DFT results

* intermetallic CaLa2CoNi [Pm]: DFT (r2SCAN) volume 26.5 Å³ per atom
* intermetallic Ta2Nb2Mn3Fe [Pmm2], 4/4 SL: DFT (PBEsol) volume 13.8 Å³ per atom
* NiAs-type PtSn [P6_3/mmc], biaxial ε∥ = -0.75%, (0001) plane: HISS volume 19.7 Å³ per atom [measured: unstrained PtSn (P63/mmc): volume 19.78 Å³/atom (diffraction)]
* Fe3Si (iron silicide) [Fm-3m], uniaxially strained by -1.2% along [001]: PET-OMat-S (machine-learned potential) volume 10.8 Å³ per atom [measured: unstrained Fe3Si (Fm-3m): volume 11.34 Å³/atom (diffraction)]
* CaCu5-type LaNi5 [P6/mmm]: vdW-DF3-opt2 volume 14.0 Å³ per atom [measured: volume 14.42 Å³/atom (diffraction)]
* NaGeAs [P6_3mc]: PET-OMat-S (machine-learned potential) volume 24.4 Å³ per atom
* Cs2YNpSe4 (cesium yttrium neptunium selenide) [P2/m]: r2SCAN+rVV10 volume 33.0 Å³ per atom
* CdGa6GeAs8 [F-43m]: r2SCAN+rVV10 volume 23.3 Å³ per atom
* CuMg30NiO32 (copper magnesium nickel oxide) [P4/mmm]: r2SCAN+U volume 9.3 Å³ per atom
* intermetallic VWNi8 [Pmmm]: SG4 volume 11.1 Å³ per atom
* intermetallic Ba3Sn3Bi4 [Pm]: DFT (r2SCAN) volume 39.9 Å³ per atom
* Sr2Zn [C2/m]: DFT (r2SCAN) volume 39.9 Å³ per atom
* LaB2N3 [P21]: DFT (r2SCAN) volume 12.3 Å³ per atom
* NaAuScTe3 [Cmcm]: r2SCAN+rVV10 volume 27.2 Å³ per atom
* TlPbBr3 [R3c]: BEEF-vdW volume 41.3 Å³ per atom
* Ti3AlC (titanium aluminum carbide) [Pm-3m], uniaxially strained by +0.75% along [110]: hybrid DFT (HSE06) volume 14.3 Å³ per atom